DFT results

Nb3Te0.75Bi0.25 (Pm-3n), chemically disordered alloy by r2SCAN → mean Nb–Te NN distance 2.95 angstrom, mean Nb–Bi NN distance 2.98 angstrom
C14 NbCo2 by r2SCAN → density of states at the Fermi energy 1.17 per eV per atom
Ge3SiO8 (Cmmm) by HSE06 → computed min. direct gap 4.399 eV
VCo (Pm-3m) by r2SCAN → maximum local magnetic moment 1.56 μ_B, saturation magnetisation μ_0M_s 0.95 T, abs(P(EF)) 63 %, energetic preference for ferromagnetism over the lowest-lying alternative ordering 77 meV per magnetic atom
CdZn3Se4 (P-43m) by HSE06 → computed VBM–CBM gap 2.16 eV [experiment: CdZn3Se4 (alloy, F-43m): band gap = 2.46 eV (film, 15 K, photoluminescence)]
BaBPO5 (P3221), K on Ba's site by r2SCAN with HSE06 band edges (remark: further charges may be stable) → PL FWHM (300 K, electron capture, initial charge 0) 0.81 eV
SrMg4Sn3 (P4/mmm) by r2SCAN → ε1 at 633 nm 24, optical dielectric constant (imaginary part, 633 nm) 18
TiCoSi (Pnma), (210) surface by r2SCAN (remark: on (210), N next to Co and Ti, H to Co) → activation barrier Ea for NH3(ads) dissociation calculated with the r2SCAN functional 0.85 eV, NH3 dissociation TS energy (r2SCAN) -0.43 eV
GaAlAs2 (P3m1), +0.5% isotropic strain within the (0001) plane by GFN1-xTB (tight binding) → V/N 23.0 Å^3/atom
Sc5Pt6Al (Immm) by r2SCAN → ⟨q_Bader⟩(Sc) 1.68 e, ⟨q_Bader⟩(Pt) -1.71 e, ⟨q_Bader⟩(Al) 1.82 e
Hf3NbO (110) (Pm-3m), terminated by half a plane of Hf over HfNbO by r2SCAN → E_vac − EF 3.22 eV
Tc7Ni9 (111) (I4/mmm) by r2SCAN → surface energy γ 2.36 J/m2